BeB2O4 (space group R-3) by DD-r²SCANH → computed E_gap 11.61 eV
monoclinic BaAg2SnSe2S2 (space group C2, monoclinic) by DFT (r2SCAN) → index of refraction (polarization at polar angle 51° from z, azimuth 0° from x) 2.431, refractive index for polarisation parallel to the b-axis 2.607, refractive index for light polarized along the c axis 2.695
melt-quenched amorphous Al2O3-HfO2-Sc2O3 (38.7 mol% HfO2 and 11.3 mol% Sc2O3, balance Al2O3) by r²SCAN+rVV10 (remark: a learned potential made the glass; this method failed its lab check; its conductivities tend to be low) → thermal conductivity (Allen-Feldman, 600 K) 1.31 W/m-K
tetragonal Al2SiTe (space group I-42d, tetragonal), F on the Te site by r²SCAN+rVV10 with HSE06 band edges (remark: further charges may be stable) → ZPL energy for hole capture by the -1 charge state 0.94 eV, lattice relaxation energy for hole capture by the -1 charge state 0.62 eV, mean energy of the phonons coupled to hole capture by a centre of charge -1 13 meV, Huang–Rhys factor (lower bound) for hole capture in the -1 charge state 48.6, classical barrier for nonradiative hole capture in charge state -1 0.04 eV
trigonal langasite (La3Ga5SiO14) (space group P3, trigonal), electrons by r²SCAN + spin-orbit coupling → thermoelectric power (TEP) at room temperature with doping of 1e+18 per cubic centimetre -387 μV/K, thermoelectric power (TEP) at room temperature with doping of 1e+19 per cubic centimetre -198 μV/K, thermoelectric power (TEP) at room temperature with doping of 1e+20 per cubic centimetre -61 μV/K
orthorhombic HgCd2Te3 (space group Cmc21, orthorhombic), Li on the Cd site, in the growth that favours it most by r²SCAN+rVV10 with HSE06 band edges → defect formation energy at mid-gap 0.22 eV
orthorhombic Cs3KH4 (space group Cmmm, orthorhombic) by hybrid DFT (HSE06) → computed E_gap 3.10 eV
tetragonal Ta2CrIr (space group P4/mmm, tetragonal), -3.6% biaxial strain in the (001) plane, other dimensions held by DFT (r2SCAN) → softest optical mode frequency at q = 0 (negative if unstable) 122.7 cm⁻¹
orthorhombic Al3Ga2P3Se3 (space group Pmm2, orthorhombic) by hybrid DFT (HSE06) → density 3.685 g/cm³, nearest-neighbor distance averaged over all atoms 2.367 Å, cell length a 3.861 Å, b 11.61 Å, c lattice constant 5.532 Å, mean nearest-neighbour (NN) distance of gallium for a coordination number of 4 2.385 Å
tetragonal MgRhGe (space group P4/nmm, tetragonal) by DFT (r2SCAN) → plasma energy ħω_p 4.66 eV, vF,rms 5.97 ×10⁵ m/s, ρ0 × λ 14.1 ×10⁻¹⁶ Ω m², minimum plasma frequency 4.64 eV, largest principal value of ωp 4.67 eV, electrical resistivity times electron mean free path (ρ·λ) for transport along the best axis 14.0 ×10⁻¹⁶ Ω m²
hexagonal MnCo3 (space group P63/mmc, hexagonal), -1% biaxial strain in the (0001) plane by r²SCAN-L → total magnetic moment per atom 0.69 Bohr magnetons per atom [measured: unstrained Co0.75Mn0.25 (alloy, Fm-3m): saturation moment per atom = 0.5 μB (magnetisation)]
orthorhombic LaCrSe3 (space group Pnma, orthorhombic) by DFT (r2SCAN) → computed E_gap 0.34 eV
rhombohedral gadolinium chromium borate by r²SCAN+U → constant-volume specific heat capacity at 298 K 0.555 J g⁻¹ K⁻¹
rhombohedral In3Ga2N4As (space group R3m, rhombohedral), +1.5% uniaxial strain along [0001] by DFT-PBEsol → atomic volume 16.0 Å³/atom
monoclinic InAl2NSb2 (space group Cm, monoclinic) by SevenNet-0 (machine-learned potential) → softest optical mode frequency at q = 0 (negative if unstable) 19.79 cm⁻¹
monoclinic ScSbSe3 (space group P21/m, monoclinic), F on the Se site, site 2e at 0.09 0.25 0.83, in the growth that favours it most by r²SCAN+rVV10 with HSE06 band edges → formation energy E_f of the defect with charge +1 for a Fermi level at the top of the valence band 0.85 eV, formation energy E_f of the defect with charge 0 for a Fermi level at the top of the valence band 1.28 eV, formation energy E_f of the defect with charge -1 for a Fermi level at the top of the valence band 2.31 eV
melt-quenched amorphous As46Se33Si21 by r²SCAN+rVV10 (remark: a learned potential made the glass) → clamped-ion relative permittivity 7.87, zero-frequency dielectric constant 9.92
TiNb2Au (space group P4mm) by DFT (r2SCAN) → plasma energy ħω_p 4.37 eV, vF,rms 3.76 ×10⁵ m/s, ρ0 × λ 10.3 ×10⁻¹⁶ Ω m², minimum plasma frequency 3.99 eV, largest principal value of ωp 4.55 eV, electrical resistivity times electron mean free path (ρ·λ) for transport along the best axis 9.65 ×10⁻¹⁶ Ω m²
C15H11Br2MnN3 (space group C2/c) by r²SCAN+rVV10 → energy above the convex hull 187 meV per atom, cohesive energy (E_coh) 5.18 eV per atom, density 2.08 g/cm³
CuGaS2 (space group Pmn21) by HSE06 + spin-orbit coupling → σa/τ (undoped, 600 K) 0.0050 ×10¹⁸ per Ω m s, σa/τ (undoped, 900 K) 0.092 ×10¹⁸ per Ω m s, σb/τ (undoped, 600 K) 0.0022 ×10¹⁸ per Ω m s, σb/τ (undoped, 900 K) 0.038 ×10¹⁸ per Ω m s, undoped electrical conductivity over relaxation time along the c axis at 600 K 0.0033 ×10¹⁸ per Ω m s, undoped electrical conductivity over relaxation time along the c axis at 900 K 0.057 ×10¹⁸ per Ω m s
Fe4CoNi2 (space group Fmm2) by PBEsol+DMFT → computed E_gap 0.00 eV
monoclinic Rb3AmP2S8 (space group P21, monoclinic) by r²SCAN+rVV10 → saturation magnetic polarisation Js 0.19 T
Mg2Cd2Zn3O7 (space group R3m), neutral Cd vacancy (site 2 of 2), 42-atom cell, from the pure elements by r²SCAN+rVV10 → formation energy 5.13 eV
rock-salt SrTe (space group Fm-3m) by r²SCAN + spin-orbit coupling → undoped conductivity σ divided by scattering time τ at 900 K 8.4e-05 ×10¹⁸ per Ω m s